hybrid DFT (HSE06) gives AlReO4 (C2/m) a volume per atom of 10 Å³ per atom.

DFT (r2SCAN) predicts that K₂ThRe₂N₆ (C2/m) has a volume per atom of 19 Å³ per atom.

DFT-PBEsol predicts that LaPdGa₃ (I4mm) has a volume per atom of 20 Å³ per atom.

When AgTaS3 (Cmcm) is measured, the volume is 18.39 Å³/atom (diffraction). DFT (r2SCAN) gives AgTaS₃ (Cmcm) a volume per atom of 19 Å³ per atom.